Simulation summary

Ga2In5Sr (Immm)
functional: DFT (r2SCAN)
remark: metallic, and in good metals electrons carry most of the heat
B/G: 4.14
longitudinal speed of sound: 2.96 km s⁻¹
speed of sound (transverse waves): 1.26 km s⁻¹
Debye sound velocity vD: 1.43 km s⁻¹
Debye temperature: 143 K
minimum lattice thermal conductivity: 0.35 W/m·K

As8AuPt3 (R-3)
functional: DFT (r2SCAN)
remark: metallic, and in good metals electrons carry most of the heat
B/G: 1.88
longitudinal speed of sound: 4.77 km s⁻¹
speed of sound (transverse waves): 2.66 km s⁻¹
Debye sound velocity vD: 2.96 km s⁻¹
Debye temperature: 333 K
minimum lattice thermal conductivity: 0.80 W/m·K

Y2ZnGa2 (C2/m)
functional: DFT (r2SCAN)
remark: metallic, and in good metals electrons carry most of the heat
B/G: 1.38
longitudinal speed of sound: 5.05 km s⁻¹
speed of sound (transverse waves): 3.07 km s⁻¹
Debye sound velocity vD: 3.39 km s⁻¹
Debye temperature: 364 K
minimum lattice thermal conductivity: 0.81 W/m·K

CoSeTe (P213)
functional: DFT (r2SCAN)
remark: metallic, and in good metals electrons carry most of the heat
B/G: 1.48
longitudinal speed of sound: 4.33 km s⁻¹
speed of sound (transverse waves): 2.58 km s⁻¹
Debye sound velocity vD: 2.86 km s⁻¹
Debye temperature: 317 K
minimum lattice thermal conductivity: 0.73 W/m·K

In3Pd2PtY3 (P-62m)
functional: DFT (r2SCAN)
remark: metallic, and in good metals electrons carry most of the heat
B/G: 3.61
longitudinal speed of sound: 3.96 km s⁻¹
speed of sound (transverse waves): 1.78 km s⁻¹
Debye sound velocity vD: 2.01 km s⁻¹
Debye temperature: 214 K
minimum lattice thermal conductivity: 0.54 W/m·K

double perovskite MnNiO6Tb2
functional: r2SCAN+U
B/G: 2.12
longitudinal speed of sound: 6.30 km s⁻¹
speed of sound (transverse waves): 3.39 km s⁻¹
Debye sound velocity vD: 3.78 km s⁻¹
Debye temperature: 508 K
minimum lattice thermal conductivity: 1.5 W/m·K

GeIrTi (Pnma)
functional: DFT (r2SCAN)
remark: metallic, and in good metals electrons carry most of the heat
B/G: 2.51
longitudinal speed of sound: 5.26 km s⁻¹
speed of sound (transverse waves): 2.68 km s⁻¹
Debye sound velocity vD: 3.01 km s⁻¹
Debye temperature: 361 K
minimum lattice thermal conductivity: 0.96 W/m·K
measured: Debye temperature 399 K (polycrystal, calorimetric, T^3 term of low-temperature specific heat)

AgB6Ba7O18 (P-1)
functional: DFT (r2SCAN)
B/G: 2.39
longitudinal speed of sound: 4.40 km s⁻¹
speed of sound (transverse waves): 2.28 km s⁻¹
Debye sound velocity vD: 2.56 km s⁻¹
Debye temperature: 308 K
minimum lattice thermal conductivity: 0.82 W/m·K

BaCaMgP2 (Cmc21)
functional: r2SCAN+rVV10
B/G: 1.51
longitudinal speed of sound: 5.27 km s⁻¹
speed of sound (transverse waves): 3.12 km s⁻¹
Debye sound velocity vD: 3.46 km s⁻¹
Debye temperature: 347 K
minimum lattice thermal conductivity: 0.73 W/m·K

CuZn2AsO6 (C2/c)
functional: DFT (r2SCAN)
B/G: 3.01
longitudinal speed of sound: 6.43 km s⁻¹
speed of sound (transverse waves): 3.08 km s⁻¹
Debye sound velocity vD: 3.47 km s⁻¹
Debye temperature: 472 K
minimum lattice thermal conductivity: 1.5 W/m·K

BH4Li (Ama2)
functional: DFT (r2SCAN)
B/G: 1.89
longitudinal speed of sound: 6.52 km s⁻¹
speed of sound (transverse waves): 3.63 km s⁻¹
Debye sound velocity vD: 4.04 km s⁻¹
Debye temperature: 593 K
minimum lattice thermal conductivity: 1.9 W/m·K

Na3Co(NO2)6 (R-3)
functional: r2SCAN+U
B/G: 2.06
longitudinal speed of sound: 4.66 km s⁻¹
speed of sound (transverse waves): 2.53 km s⁻¹
Debye sound velocity vD: 2.82 km s⁻¹
Debye temperature: 369 K
minimum lattice thermal conductivity: 1.0 W/m·K

Zr2AlSn3 (Amm2)
functional: DFT (r2SCAN)
remark: metallic, and in good metals electrons carry most of the heat
B/G: 1.48
longitudinal speed of sound: 5.04 km s⁻¹
speed of sound (transverse waves): 3.01 km s⁻¹
Debye sound velocity vD: 3.33 km s⁻¹
Debye temperature: 355 K
minimum lattice thermal conductivity: 0.79 W/m·K

Pr2Co12P7 (P-6)
functional: DFT (r2SCAN)
remark: metallic, and in good metals electrons carry most of the heat
B/G: 1.81
longitudinal speed of sound: 6.48 km s⁻¹
speed of sound (transverse waves): 3.65 km s⁻¹
Debye sound velocity vD: 4.06 km s⁻¹
Debye temperature: 523 K
minimum lattice thermal conductivity: 1.4 W/m·K

Mg8Y3 (R-3m)
functional: DFT (r2SCAN)
remark: metallic, and in good metals electrons carry most of the heat
B/G: 1.51
longitudinal speed of sound: 5.33 km s⁻¹
speed of sound (transverse waves): 3.16 km s⁻¹
Debye sound velocity vD: 3.50 km s⁻¹
Debye temperature: 356 K
minimum lattice thermal conductivity: 0.76 W/m·K

CaSe4Y3 (Cmmm)
functional: DFT (r2SCAN)
remark: metallic, and in good metals electrons carry most of the heat
B/G: 1.80
longitudinal speed of sound: 4.97 km s⁻¹
speed of sound (transverse waves): 2.80 km s⁻¹
Debye sound velocity vD: 3.12 km s⁻¹
Debye temperature: 321 K
minimum lattice thermal conductivity: 0.70 W/m·K

Sb2SnTi5 (I4/mcm)
functional: DFT (r2SCAN)
remark: metallic, and in good metals electrons carry most of the heat
B/G: 2.15
longitudinal speed of sound: 5.45 km s⁻¹
speed of sound (transverse waves): 2.92 km s⁻¹
Debye sound velocity vD: 3.26 km s⁻¹
Debye temperature: 366 K
minimum lattice thermal conductivity: 0.89 W/m·K

BrCl2CsPb (P4/mbm)
functional: r2SCAN+rVV10
B/G: 2.52
longitudinal speed of sound: 2.86 km s⁻¹
speed of sound (transverse waves): 1.45 km s⁻¹
Debye sound velocity vD: 1.63 km s⁻¹
Debye temperature: 147 K
minimum lattice thermal conductivity: 0.30 W/m·K

β-NaFeO2-type GaLiSe2
functional: DFT (r2SCAN)
B/G: 1.99
longitudinal speed of sound: 3.94 km s⁻¹
speed of sound (transverse waves): 2.16 km s⁻¹
Debye sound velocity vD: 2.41 km s⁻¹
Debye temperature: 251 K
minimum lattice thermal conductivity: 0.56 W/m·K

HfCrRuAl (F-43m)
functional: DFT (r2SCAN)
B/G: 1.59
longitudinal speed of sound: 5.68 km s⁻¹
speed of sound (transverse waves): 3.32 km s⁻¹
Debye sound velocity vD: 3.68 km s⁻¹
Debye temperature: 440 K
minimum lattice thermal conductivity: 1.1 W/m·K

CoGa2Ti2 (I41/amd)
functional: DFT (r2SCAN)
remark: metallic, and in good metals electrons carry most of the heat
B/G: 1.78
longitudinal speed of sound: 6.15 km s⁻¹
speed of sound (transverse waves): 3.48 km s⁻¹
Debye sound velocity vD: 3.87 km s⁻¹
Debye temperature: 467 K
minimum lattice thermal conductivity: 1.2 W/m·K

CuGa5Se8 (P-42m)
functional: DFT (r2SCAN)
B/G: 1.67
longitudinal speed of sound: 3.98 km s⁻¹
speed of sound (transverse waves): 2.30 km s⁻¹
Debye sound velocity vD: 2.55 km s⁻¹
Debye temperature: 264 K
minimum lattice thermal conductivity: 0.58 W/m·K

Fe2Ir (C2/m)
functional: DFT (r2SCAN)
remark: metallic, and in good metals electrons carry most of the heat
B/G: 2.42
longitudinal speed of sound: 5.20 km s⁻¹
speed of sound (transverse waves): 2.68 km s⁻¹
Debye sound velocity vD: 3.00 km s⁻¹
Debye temperature: 380 K
minimum lattice thermal conductivity: 1.1 W/m·K

WCoIr2 (Cmcm)
functional: DFT (r2SCAN)
remark: metallic, and in good metals electrons carry most of the heat
B/G: 2.01
longitudinal speed of sound: 5.27 km s⁻¹
speed of sound (transverse waves): 2.88 km s⁻¹
Debye sound velocity vD: 3.21 km s⁻¹
Debye temperature: 400 K
minimum lattice thermal conductivity: 1.1 W/m·K

KBi(C2O4)2·5H2O (Fdd2)
functional: r2SCAN+rVV10
B/G: 3.93
longitudinal speed of sound: 4.29 km s⁻¹
speed of sound (transverse waves): 1.87 km s⁻¹
Debye sound velocity vD: 2.11 km s⁻¹
Debye temperature: 289 K
minimum lattice thermal conductivity: 0.95 W/m·K

F3ORu (P212121)
functional: DFT (r2SCAN)
B/G: 1.03
longitudinal speed of sound: 4.29 km s⁻¹
speed of sound (transverse waves): 2.79 km s⁻¹
Debye sound velocity vD: 3.06 km s⁻¹
Debye temperature: 397 K
minimum lattice thermal conductivity: 1.0 W/m·K

Al3Au2Hf3Pd (P-62m)
functional: DFT (r2SCAN)
remark: metallic, and in good metals electrons carry most of the heat
B/G: 2.01
longitudinal speed of sound: 4.73 km s⁻¹
speed of sound (transverse waves): 2.59 km s⁻¹
Debye sound velocity vD: 2.89 km s⁻¹
Debye temperature: 329 K
minimum lattice thermal conductivity: 0.81 W/m·K

Zr2V3Si4 (P21/c)
functional: DFT (r2SCAN)
remark: metallic, and in good metals electrons carry most of the heat
B/G: 1.44
longitudinal speed of sound: 7.82 km s⁻¹
speed of sound (transverse waves): 4.70 km s⁻¹
Debye sound velocity vD: 5.20 km s⁻¹
Debye temperature: 629 K
minimum lattice thermal conductivity: 1.6 W/m·K

GaScZn (P63/mmc)
functional: DFT (r2SCAN)
remark: metallic, and in good metals electrons carry most of the heat
B/G: 1.34
longitudinal speed of sound: 5.60 km s⁻¹
speed of sound (transverse waves): 3.43 km s⁻¹
Debye sound velocity vD: 3.79 km s⁻¹
Debye temperature: 436 K
minimum lattice thermal conductivity: 1.0 W/m·K

ZnTiN2 (I-42d)
functional: DFT (r2SCAN)
B/G: 2.72
longitudinal speed of sound: 7.23 km s⁻¹
speed of sound (transverse waves): 3.59 km s⁻¹
Debye sound velocity vD: 4.03 km s⁻¹
Debye temperature: 524 K
minimum lattice thermal conductivity: 1.5 W/m·K

La9O5Sb5 (P4/n)
functional: r2SCAN+rVV10
remark: metallic, and in good metals electrons carry most of the heat
B/G: 2.16
longitudinal speed of sound: 4.33 km s⁻¹
speed of sound (transverse waves): 2.32 km s⁻¹
Debye sound velocity vD: 2.59 km s⁻¹
Debye temperature: 258 K
minimum lattice thermal conductivity: 0.56 W/m·K

SrBiO2(NO3) (Cm)
functional: DFT (r2SCAN)
B/G: 2.10
longitudinal speed of sound: 3.81 km s⁻¹
speed of sound (transverse waves): 2.06 km s⁻¹
Debye sound velocity vD: 2.30 km s⁻¹
Debye temperature: 277 K
minimum lattice thermal conductivity: 0.73 W/m·K